In the laboratory, V3Si (A15, Pm-3n, 8 atoms per cell, polycrystal, Si-poor V3Si, sample contains parasitic second phase, powder x-ray diffraction) shows a unit cell volume of 106.4 Å³.

In the laboratory, Mg2BO3F (Pnma, Z = 4, diffraction) shows a unit cell volume of 271.4 Å³.

According to lab measurements, Cr2As (Cu2Sb type, P4/nmm, 6 atoms per cell, X-ray diffraction) has a unit cell volume of 83.16 Å³.

In the laboratory, Ba4Sm4Zn3PtO15 (P63mc, Z = 2, diffraction) shows a unit cell volume of 798.9 Å³.

According to lab measurements, LiInO2 (I41/amd, Z = 4, single crystal, diffraction) has a unit cell volume of 173.7 Å³.

According to lab measurements, TiGaCo2 (Fm-3m, 16 atoms per cell, diffraction) has a unit cell volume of 199.6 Å³.

In the laboratory, Ni20Al3B6 (τ, cF116, Fm-3m, Z = 4) shows a unit cell volume of 1151 Å³.

According to lab measurements, CuH6SO7 (Cc, Z = 4, 100 K, diffraction) has a unit cell volume of 529.7 Å³.

In the laboratory, H14C6O (C2/m, Z = 4, 123 K, diffraction) shows a unit cell volume of 698.6 Å³.

In the laboratory, SrLaCuS3 (Ba2MnS3 type, orthorhombic, Pnma, 24 atoms per cell, single crystal, 300 K, Pnma setting, single-crystal XRD) shows a unit cell volume of 533.9 Å³.

In the laboratory, C13H20Br2O5 (P1, Z = 1, 173 K, diffraction) shows a unit cell volume of 398.9 Å³.

According to lab measurements, Al2RhC4Cl7O4 (P-1, Z = 2, diffraction) has a unit cell volume of 856.7 Å³.

According to lab measurements, ZrMo2 (C15, Fd-3m, 24 atoms per cell) has a unit cell volume of 436.8 Å³.

According to lab measurements, HgMoO4 (C2/c, Z = 4, diffraction) has a unit cell volume of 325.8 Å³.

In the laboratory, EuB6 (Pm-3m, 7 atoms per cell, polycrystal) shows a unit cell volume of 72.98 Å³.

According to lab measurements, CoAl2O4 (spinel, Fd-3m, Z = 8) has a unit cell volume of 533.8 Å³.

According to lab measurements, Ti4Co4Si7 (V phase, tetragonal, Ti4Ni4Si7 type, I4/mmm, 60 atoms per cell) has a unit cell volume of 772.5 Å³.

According to lab measurements, TlBa2CaCu2O7 (Tl-1212, P4/mmm, Z = 1, single crystal) has a unit cell volume of 188.2 Å³.

According to lab measurements, Li2Pt3B (P4332, 24 atoms per cell) has a unit cell volume of 308.3 Å³.

According to lab measurements, GeBi2Te4 (trigonal, R-3m, hexagonal axes, Z = 3, XRD) has a unit cell volume of 666.1 Å³.

In the laboratory, TbGa (Cmcm, Z = 4) shows a unit cell volume of 193 Å³.

According to lab measurements, (NH4)2SnCl6 (K2PtCl6 type, Fm-3m, 68 atoms per cell) has a unit cell volume of 1015 Å³.

In the laboratory, Mg2Si (Fm-3m, 12 atoms per cell, 295 K, powder X-ray diffraction) shows a unit cell volume of 256.4 Å³.

In the laboratory, Lu2O3 (C-type (cubic Mn2O3 type), Ia-3, Z = 16) shows a unit cell volume of 1117 Å³.